DFT results

When Ir3Th (Pm-3m, #221) is calculated with DFT-r2SCAN, the average volume per atom is 17.6 Å³ per atom. We ran DFT-PBE on BiPtTh (F-43m, #216) and found that its average volume per atom is 27.9 Å³ per atom. When MnFe2IrO8 (P2) is calculated with DFT-r2SCAN, the average volume per atom is 9.8 Å³ per atom. We ran DFT-HSE06 on Zn2Sb3Br (C2/c, #15) and found that its average volume per atom is 29.5 Å³ per atom. We ran r2SCAN+rVV10 on Sr3OI3Cl (P-1, #2) and found that its average volume per atom is 31.7 Å³ per atom. When TiPdGe (F-43m) is calculated with DFT-PBEsol, the average volume per atom is 17.0 Å³ per atom. Experimentally, TiPdGe (P-62m) has a volume of 15.52 Å³/atom (293 K, diffraction). We ran DFT-r2SCAN on L-Mg2NF and found that its average volume per atom is 10.9 Å³ per atom. Experiment gives it a volume of 11.00 Å³/atom (diffraction). When SnBiAu2 (P-6m2, #187) is calculated with AM05, the average volume per atom is 24.0 Å³ per atom. When FeLi2P2S6 (P312, #149) is calculated with DFT-PBEsol, the average volume per atom is 17.9 Å³ per atom. We ran r2SCAN+rVV10 on Pb(SCN)2 (lead thiocyanate) (C2/c, #15) and found that its average volume per atom is 18.3 Å³ per atom. In experiments on it, the volume is 18.62 Å³/atom (diffraction). When Ti2O3 (titanium(III) oxide) (C2/m, #12) is calculated with DFT-r2SCAN, the average volume per atom is 10.5 Å³ per atom. In experiments on Ti2O3 (R-3c), the volume is 10.53 Å³/atom (diffraction). We ran DFT-PBEsol on ZnCdS2 (P3m1, #156) and found that its average volume per atom is 21.9 Å³ per atom.